Formula & Symmetry & System & Theory & Remark & Result & expt. \\
\hline
C$_{12}$H$_8$N$_4$S$_4$Zn (100) & C2/c & terminated by S over CH & r²SCAN+rVV10 & - & computed surface band gap 2.79 eV & - \\
Sc$_4$PdAu$_2$Zn & R$\bar{3}$m & - & DFT (r2SCAN) & - & Re ε$_r$ at 633 nm wavelength -2.8; Im(ε) at 633 nm 8.0 & - \\
Sc$_2$S & P6$_3$/mmc & - & DFT (r2SCAN) & - & average partial charge on scandium by Bader partitioning 0.77 e; average partial charge on sulfur by Bader partitioning -1.54 e & - \\
monoclinic La$_2$Ti$_2$O$_7$ & - & - & DFT (PBEsol) & - & static ε$_r$ 58.0 & static permittivity 47 (ceramic, at 7.8 GHz) \\
spinel CoCr$_2$O$_4$ & Fd$\bar{3}$m & - & GW (G0W0@r²SCAN) & - & computed band gap E$_g$ 2.69 eV & band gap 2.5 eV (single crystal, 10 K, optical conductivity onset from reflectivity) \\
CaZr$_2$TeO$_8$ & Cmmm & Al-for-Zr substitution, in the growth that favours it most & r²SCAN with HSE06 band edges & - & defect formation energy ΔH$_D$,q (q = +2, E$_F$ = E$_V$) 1.17 eV; defect formation energy ΔH$_D$,q (q = +1, E$_F$ = E$_V$) 0.98 eV; defect formation energy ΔH$_D$,q (q = 0, E$_F$ = E$_V$) 2.40 eV; defect formation energy ΔH$_D$,q (q = -1, E$_F$ = E$_V$) 3.89 eV & - \\
C$_5$H$_4$N$_2$O$_3$Te$_2$ & P$\bar{1}$ & at 2 GPa & HSEsol & - & computed direct band gap 2.585 eV & - \\
ZnGaAlTeSe3 & P1 & - & r²SCAN and r²SCAN+rVV10 & signs depend on the cell's orientation & linear EO (Pockels) coefficient r$_{63}$ -3.13 pm/V; linear EO (Pockels) coefficient r$_{41}$ -3.04 pm/V; linear EO (Pockels) coefficient r$_{52}$ -3.02 pm/V; linear EO (Pockels) coefficient r$_{11}$ -0.86 pm/V; linear EO (Pockels) coefficient r$_{23}$ -0.82 pm/V; linear EO (Pockels) coefficient r$_{53}$ -0.61 pm/V & - \\
PtSi$_2$ & Fm$\bar{3}$m & - & HSE12+SOC & - & DOS near E$_F$ (about ±0.2 eV) 0.153 states/eV per atom; Fermi-surface average of v$_F$ 8.271 10⁵ m/s & - \\
NH$_4$NbO(C$_2$O$_4$)$_2$·4H$_2$O & P2$_1$/m & - & r²SCAN+rVV10 shifted to the HSE06 gap & - & n(589 nm) at 41° from the a axis 1.60; 589 nm refractive index for polarization 30° off the c-axis 1.64; real part of the refractive index for E ∥ b at 589 nm 1.80 & - \\
CaLa$_5$P$_6$ & C2/m & - & r²SCAN+rVV10 & - & ε$_2$ at 3 eV excluding the intraband (Drude) term 5.4; ε$_2$ at 5 eV excluding the intraband (Drude) term 6.7 & - \\
Mo$_3$Se$_2$S$_4$ & P3m1 & - & r²SCAN+rVV10 and r²SCAN & - & hole Fröhlich coupling constant 0.021; hole polaron stabilization energy 0.81 meV; polaron-renormalized hole effective mass 0.89 m₀ & - \\
Ag$_2$SiSe$_3$ & Cmc2$_1$ & Pd-for-Si substitution & the study of a defect (r²SCAN+rVV10, along one configuration coordinate) & - & full width at half height of the defect luminescence band at 300 K 0.29 eV; HR factor of the defect 22.2 & - \\
SrMo$_3$(BO$_3$)$_4$ & P1 & - & r²SCAN+U & - & Sr-projected mean phonon frequency 136 1/cm; Mo-projected mean phonon frequency 231 1/cm; B-projected mean phonon frequency 888 1/cm; O-projected mean phonon frequency 503 1/cm & - \\
Sr$_2$PdZn$_5$ & Cmcm & - & DFT (r2SCAN) & - & plasma frequency ω$_p$ 3.55 eV; v$_F$,rms 4.58 ×10⁵ m/s; figure of merit ρ$_{0λ}$ 20.2 ×10⁻¹⁶ Ω m²; lowest Drude plasma frequency 3.12 eV; max. plasma freq. 4.01 eV; product of bulk resistivity and mean free path (ρ$_{0λ}$) along the optimal axis 16.8 ×10⁻¹⁶ Ω m² & - \\
Hf$_2$ZrNbO & P4/mmm & - & DFT (r2SCAN) & - & mean atomic volume 17.7 Å3/atom & - \\
SrCaO4 & C2 & - & DFT (PBEsol) & - & mean atomic volume 13.6 Å3/atom & - \\
Mn$_2$Rh (130) & Cmcm & - & DFT (r2SCAN) & - & vacuum work function 3.94 eV & - \\
Li4As2O7 & P-1 & - & DFT (r2SCAN) & - & hydrostatic pressure coefficient of the energy gap 44.8 meV/GPa; computed band gap volume deformation potential -2.31 eV; computed dE_g^dir/d ln V -2.23 eV; bulk modulus 51.5 GPa & - \\
Ca$_3$Si$_8$P$_{14}$ & P2$_1$/c & P monovacancy, site 4e at 0.16 0.55 0.87 & hybrid DFT (HSE06) & further charges may be stable & transition level ε(+1/0) measured from the VBM 0.75 eV; transition level ε(+1/0) measured down from the CBM 0.78 eV; transition level ε(0/-1) measured from the VBM 1.30 eV; transition level ε(0/-1) measured down from the CBM 0.23 eV & - \\
MgGa$_2$Te$_4$ & P$\bar{4}$2m & at 600 K & r²SCAN+rVV10 & - & percentage ratio of third-order to harmonic forces under classical thermal sampling 28; percentage contribution of four-phonon processes to the scattering of heat-carrying phonons 19; off-diagonal contribution to lattice thermal conductivity in percent 3 & - \\
La2Ni4CuSn3 & P-4m2 & - & DFT (r2SCAN) & - & mean atomic volume 19.4 Å3/atom & - \\
Tl$_3$CaPu$_2$S$_6$ & C2/m & - & r²SCAN+rVV10 & - & Pu spin moment magnitude (with SOC) 4.17 μ_B & - \\
α-CaAlF$_5$ & - & F monovacancy, site 8f at 0.22 0.02 0.61 & hybrid DFT (HSE06) & - & transition level ε(+1/0) measured from the VBM 7.29 eV; transition level ε(+1/0) measured down from the CBM 2.34 eV; transition level ε(0/-1) measured from the VBM 8.09 eV; transition level ε(0/-1) measured down from the CBM 1.55 eV & - \\
α-FeC$_2$O$_4$·2H$_2$O & - & - & r²SCAN+rVV10 & - & E$_f$ -1.18 eV/atom & - \\
ZrIrPtZn & I$\bar{4}$m2 & - & DFT (r2SCAN) & - & mean atomic volume 15.9 Å3/atom & - \\
non-crystalline O$_{0.6}$La$_{0.4}$ & - & Tl-for-La substitution, mean over sites & hybrid DFT (HSE06) & this method missed its lab check; a learned potential made the glass & E$_t$ − E$_V$, vertical transition -1 → -2 3.04 eV; E$_C$ − E$_t$, vertical transition -1 → -2 1.72 eV; E$_t$ − E$_V$, vertical transition -2 → -1 0.43 eV; E$_C$ − E$_t$, vertical transition -2 → -1 4.33 eV & - \\
Fr$_2$TmAgCl$_6$ & Fm$\bar{3}$m & - & r²SCAN+rVV10 & - & Ag 4d orbital occupancy per atom 9.9; centre of gravity of the occupied Ag 4d states with respect to the top of the valence band -1.43 eV; Tm 5d orbital occupancy per atom 1.8; Cl 3p orbital occupancy per atom 5.6; centre of gravity of the occupied Cl 3p states with respect to the top of the valence band -2.16 eV & - \\
Ca$_7$CuPt$_2$O$_{12}$ & C2 & neutral O monovacancy, site 4c at 0.21 0.8 0.46, O-rich & DFT (r2SCAN) & - & defect formation energy without geometry optimisation 3.72 eV; Δμ$_{tot}$ 0.0 μ_B & - \\
trigonal Pd$_3$P$_2$S$_8$ (0001)/tetragonal Sr$_4$As$_2$O (001) stack & - & - & r²SCAN+rVV10 & - & interfacial work of separation 0.270 J/m^2; shortest nearest-neighbour distance across the interface 3.05 angstrom; interface dipole 1.54 eV & - \\
LaPdPtSi & P4/nmm & - & DFT (r2SCAN) & - & Re ε$_r$ at 633 nm wavelength 4.6; Im(ε) at 633 nm 14 & - \\
CaMn$_2$F$_6$ & Immm & - & r²SCAN+U & - & shear modulus 34 GPa; tensile modulus 92 GPa & - \\